When CdGeP2 in #115 (lattice parameters set to ZnGeP2 values) is calculated with HSE06, the calculated band gap is 0.68 eV. When unstrained CdGeP2 (chalcopyrite, I-42d) is measured, the band gap is 1.72 eV. We ran r2SCAN+U+rVV10 on VN2F4 in #10 and found that its electron m* (∥ b) is 19 m0 and its a-axis electron effective mass is 48 m0. We ran r²SCAN on MgPdP in #216 and found that its compression modulus is 102 GPa. We ran r2SCAN+rVV10 on KTlHg2Cl8 in #2 and found that its Vzz(K) is -1.99 ×10²¹ V/m², its EFG asymmetry (K) is 0.30, its abs(CQ) for K is 2.90 MHz, its highest pure quadrupole resonance frequency of potassium is 1.47 MHz, its Vzz(Tl) is 39.5 ×10²¹ V/m² and its EFG asymmetry (Tl) is 0.62. When n-type carriers in Ba4YSbO8 in #65 is calculated with r2SCAN + spin-orbit coupling, the absolute Seebeck coefficient S(T = 900 K) at doping level N = 1e+18 cm⁻³ is -567 μV K⁻¹, the absolute Seebeck coefficient S(T = 900 K) at doping level N = 1e+19 cm⁻³ is -370 μV K⁻¹, the absolute Seebeck coefficient S(T = 900 K) at doping level N = 1e+20 cm⁻³ is -184 μV K⁻¹ and the absolute Seebeck coefficient S(T = 900 K) at doping level N = 1e+21 cm⁻³ is -69 μV K⁻¹. We ran r²SCAN on BeO in #87 and found that its Vzz(Be) is -0.25 ×10²¹ V/m², its EFG asymmetry (Be) is 0.99, its abs(CQ) for Be is 0.316 MHz, its highest pure quadrupole resonance frequency of beryllium is 0.182 MHz, its Vzz(O) is -1.91 ×10²¹ V/m² and its EFG asymmetry (O) is 0.77. When BeO (P63mc) is measured, the quadrupole coupling is 0.0394 MHz (for Be, for ⁹Be, by nuclear magnetic resonance, on a single crystal). When La2Pd3AuGe4 in #115 is calculated with r²SCAN, the Vzz(La) is 2.65 ×10²¹ V/m², the EFG asymmetry (La) is 0.30, the abs(CQ) for La is 13.2 MHz and the highest pure quadrupole resonance frequency of lanthanum is 2.80 MHz. We ran r²SCAN on Zr2Ti5Co2Zn in #127 and found that its abs(CQ) for Co is 73.4 MHz, its highest pure quadrupole resonance frequency of cobalt is 15.6 MHz, its Vzz(Zn) is -0.82 ×10²¹ V/m², its EFG asymmetry (Zn) is 0.00, its abs(CQ) for Zn is 2.42 MHz and its highest pure quadrupole resonance frequency of zinc is 0.725 MHz. When paramontroseite VO2 in Pnma is calculated with PBEsol, the lowest optical phonon frequency at Γ (imaginary shown as negative) is 55.36 cm-1. When Ta2O5 in #59 (T = 300 K) is calculated with r²SCAN, the median group speed of heat-carrying modes in the direction of poorest heat conduction is 2.5 km/s and the median heat-carrier lifetime in the least thermally conductive direction is 4.3 ps. We ran r²SCAN on Nb2Ru3In in #123 and found that its ΔEf is -0.30 eV per atom. We ran r²SCAN on a Sn_{P} center (site 2 of 2) in Al7P4As3 in #5 (1 out of 8) and found that its lattice parameter a is 12.47 Å, its b lattice parameter is 5.627 Å, its c-axis lattice parameter is 8.903 Å, its average distance from the dopant site to its 4 nearest neighbors is 2.614 Å and its change in cell volume per atom is 2.876 %. When the GaAs1−xSbx (x = 0.6875)/InxAl1−xAs (x = 0.6875) interface on InAs(001) is calculated with HSE06 + spin-orbit coupling, the barrier height for electrons going from GaAs0.3125Sb0.6875 to In0.6875Al0.3125As is -0.167 eV, the barrier height for holes going from GaAs0.3125Sb0.6875 to In0.6875Al0.3125As is 0.564 eV, the calculated energy gap of GaAs0.3125Sb0.6875 is 0.353 eV and the calculated energy gap of In0.6875Al0.3125As is 0.749 eV. When Sr3As2 in P-3m1 (at 300 K) is calculated with r2SCAN+rVV10, the 100 × F_cubic/F_harmonic at classical thermal displacements is 18, the four-phonon share of heat-carrying phonon scattering in per cent is 13 and the 100 × κC/(κP + κC) is 14. When In2CoSn in F-43m is calculated with SCAN (remark: doubtful: it includes the strain energy of another functional's geometry), the ΔEf is 0.60 eV per atom. We ran r2SCAN+U on FeAlO3 in #148 and found that its effective mass of electrons is 5.00 m0.